Experimentally, BP (F-43m) has a band gap of 2.0 eV (zinc blende). GW (G₀W₀@PBE) gives zinc-blende boron phosphide a calculated band gap of 1.92 eV.

HSE06 gives LiRaCl3 (space group I4/mcm) a calculated band gap of 6.04 eV.

Experimentally, Br2Cs2I4Sn (alloy, Fm-3m) has a band gap of 1.4 eV (film, from diffuse reflectance spectra). HSE06 predicts that tetragonal Br2Cs2I4Sn (space group I4/mmm) has a calculated band gap of 0.99 eV.

Experiment gives HfO2 (P21/c) a band gap of 5.7 eV (monoclinic). HSE06@PBE predicts that m-hafnium oxide has a calculated band gap of 5.89 eV.

HSE06 predicts that RbCO2N6 (space group P-1) has a calculated band gap of 4.28 eV.

r2SCAN predicts that monoclinic Al3C3Cr4Y2 (space group C2/m) has a calculated band gap of 0.00 eV.

Measurements on NiF2 (P42/mnm) find a band gap of 9.0 eV. WC gives rutile NiF2 (space group P42/mnm) a calculated band gap of 1.20 eV.

B3LYP predicts that trigonal AgScSe2 (space group P-3m1) (biaxially strained by +1.5% in the (0001) plane) has a calculated band gap of 1.81 eV.

r2SCAN gives MgAu2 (space group Cmmm) a calculated band gap of 0.00 eV.

HSE06 predicts that orthorhombic OPb4Se3 (space group Pmmn) has a calculated band gap of 1.23 eV.

r²SCAN+D4 predicts that trigonal Cd2Cl2Se (space group P3m1) has a calculated band gap of 0.61 eV.

r²SCAN+rVV10 gives orthorhombic PdCl4 (palladium tetrachloride) (space group Cmmm) a calculated band gap of 0.00 eV.

PBE gives cubic ordered Si0.375Ge0.625 (space group P-43m) (biaxially strained by +0.5% in the (001) plane) a calculated band gap of 0.20 eV.

In experiments on TiSe2 (single layer, (1x1) normal phase, P-3m1), the band gap is 0.1 eV (monolayer, film, 300 K, ARPES). rev-vdW-DF2 gives a sheet of 1T-TiSe2 (space group P-3m1) (5 layers) a calculated band gap of 0.00 eV.

HSE06 gives monoclinic Li2O2Pb (space group P21/m) a calculated band gap of 3.14 eV.

r²SCAN+rVV10 predicts that rhombohedral CoMn3O8Rb (space group R-3m) has a calculated band gap of 1.46 eV.

B3LYP gives tetragonal Si5Sn (space group I-4m2) (biaxially strained by -1.5% in the (001) plane) a calculated band gap of 1.50 eV.

r²SCAN+D4 gives triclinic C3H3N3Cl4 (space group P1) a calculated band gap of 2.53 eV.

PBEsol predicts that a (110) slab of tetragonal ordered Ga0.5Al0.5N (space group P4/mmm) (14.5 Å thin film) has a calculated band gap of 0.74 eV.

PBE predicts that orthorhombic vanadium(III) phosphate (space group Cmcm) has a calculated band gap of 0.12 eV.

B3LYP predicts that cubic ordered AlAs0.75P0.25 (space group P-43m) has a calculated band gap of 2.80 eV.

r2SCAN gives rhombohedral F2O2Te (space group R-3c) a calculated band gap of 2.57 eV.

PBEsol+U gives CdZn2In2O6 (space group R3m) a calculated band gap of 0.67 eV.

HSE06 predicts that orthorhombic CsKTe3 (space group Imm2) has a calculated band gap of 1.30 eV.